First-principles data

r²SCAN gives Pb<sub>2</sub>Ag (I4/mcm) a mass density of 11.09 g/cm3, a crystal binding energy relative to isolated atoms of 2.82 eV/atom and an electronic density of states at the Fermi level N(E<sub>F</sub>) of 0.381 per eV per atom.

r²SCAN predicts that OsFeNa<sub>2</sub>O<sub>6</sub> (P2<sub>1</sub>/c) has a magnetization M of 0.4 μ_B/atom.

PW91 predicts that the AlIn<sub>2</sub>P<sub>2</sub>As (11-20) surface (P3m1) (6.2 Å thin film) has a valence band maximum below the vacuum level of 5.3 eV.

PBEsol predicts that Al2PSb (P3m1) (at 1 GPa) has a calculated minimum direct band gap of 0.260 eV.

r²SCAN predicts that RhSb (Pnma) (spin-unpolarized) has a ΔH<sub>f</sub> of -0.5 eV/atom.

r2SCAN+rVV10 gives NiAg<sub>2</sub>O<sub>2</sub> (C2/m) a ΔH<sub>f</sub> of -0.6 eV/atom.

r²SCAN predicts that Pt<sub>3</sub>Th<sub>6</sub>Ba (P6<sub>3</sub>mc) has a mass density of 11.87 g/cm3, a decomposition energy (negative if stable) of 152 meV atom⁻¹, a crystal binding energy relative to isolated atoms of 6.11 eV/atom and an electronic density of states at the Fermi level N(E<sub>F</sub>) of 0.96 per eV per atom.

r²SCAN predicts that NiCuAl3 (P3m1) has a K<sub>0</sub> of 132 GPa.

As measured, unstrained ZnSe (zincblende, F-43m) has a bulk modulus of 62 GPa (ultrasonic). PBEsol gives ZnSe (under biaxial strain of -1% in the (111) plane) a K<sub>0</sub> of 70 GPa.

r2SCAN+U gives NiK<sub>2</sub>F<sub>6</sub> (Fm-3m) a mass density of 3.21 g/cm3 and a decomposition energy (negative if stable) of -104 meV atom⁻¹.

a calculation of effective masses (r2SCAN on HSE06's structure, without spin-orbit coupling) predicts that orthorhombic ZnK2O2 (Ibam) has an average effective mass of holes with the r²SCAN functional of 5.38 m_0, an electron effective mass for density of states calculations of 0.39 m_0, an electron effective mass in the lightest direction of 0.35 m_0, an electron effective mass in the heaviest direction of 0.45 m_0, an energy separation to the next conduction band at the CBM of 3.50 eV and a hole DOS mass of 7.82 m_0.

In the lab, MoN (hexagonal, ordered, P63mc) shows a band gap of 0 eV (a metal, no gap). PBE gives WC-type MoN a calculated electronic band gap of 0.0 eV.

r²SCAN predicts that Sc<sub>7</sub>Na<sub>3</sub>S<sub>12</sub> (C2/m) has a volume per atom of 21 Å^3/atom.

r²SCAN gives GaLaSe<sub>2</sub> (R-3m) a magnetization M of 0.0 μ_B/atom.

Experiment gives SnNiHf (F-43m) a volume of 18.77 Å³/atom (diffraction). r²SCAN predicts that SnNiHf (P6<sub>3</sub>mc) (spin-unpolarized) has a volume per atom of 18 Å^3/atom.

PBEsol gives L12 ZrIr3 (Pm-3m) (-1.5% biaxial strain in the (001) plane) an e-ph resistivity at 300 K (I ∥ ab) of 8.669 micro-ohm cm, a phonon contribution to the c-axis resistivity at 300 K of 9.045 micro-ohm cm, an electron-phonon coupling parameter of 0.330 and an electron MFP at 300 K of 11.32 nm.

vdW-DF-C09 predicts that GaSrGeH (P3m1) (under biaxial strain of +1% in the (0001) plane) has an energy difference ΔE with respect to the unstrained lattice of 1.596 meV atom⁻¹ and a mean in-plane stress (negative in compression) of 1.452 GPa.

r²SCAN gives CaCdF4 (I41/amd) a volume per atom of 13 Å^3/atom.

Measurements on unstrained SiC (zincblende, F-43m) find an electron mass of 0.31 m_e. TPSS gives 3C-SiC (F-43m) (-3% uniaxial strain along [001], other dimensions held) (remark: doubtful: the result may have an error that comes from the set-up or the analysis) an effective mass of electrons of 0.30 m_0.

r2SCAN+rVV10 predicts that SrBrCl<sub>3</sub> (P2<sub>1</sub>/m) (spin-unpolarized) has a ΔH<sub>f</sub> of -1.7 eV/atom.

r²SCAN gives AgAl (P4/mmm) a density of electronic states g(E) within roughly 0.4 eV on either side of the Fermi level of 0.336 states/eV per atom and a ΔH<sub>mix</sub> from the Fm-3m end members Al and Ag of 28.76 meV atom⁻¹.

Experiment gives unstrained Cu2O (cuprite, Pn-3m) a highest zone-centre phonon of 605 cm⁻¹ (single crystal, infrared reflectance with Kramers-Kronig transformation). PBEsol predicts that Cu2O (Pn-3m) (+1.5% uniaxial strain along [001], other dimensions held) (remark: without LO-TO splitting) has a highest-frequency Γ mode without LO–TO splitting of 641 cm^-1.

spline MEAM (force field) gives hcp Ti (under biaxial strain of -1.2% in the (0001) plane) an energy difference ΔE with respect to the unstrained lattice of 3.477 meV atom⁻¹ and a mean in-plane stress (negative in compression) of -2.730 GPa.

VASP (PBEsol with hybrid band edges) predicts that SnSe–SnS mixed crystal with 40% SnS and Na impurities at a density of 10^18.6 cm⁻³ (growth conditions: 400 °C, anion share 0.9) has a log10 of the hole concentration in cm⁻³ of 18.73, an acceptor ionization energy E<sub>A</sub> of 0.00154 eV, a log10 of the solubility limit in cm⁻³ of 19.83 and a supersaturation (μ − μ<sub>sat</sub>) of -0.330 eV.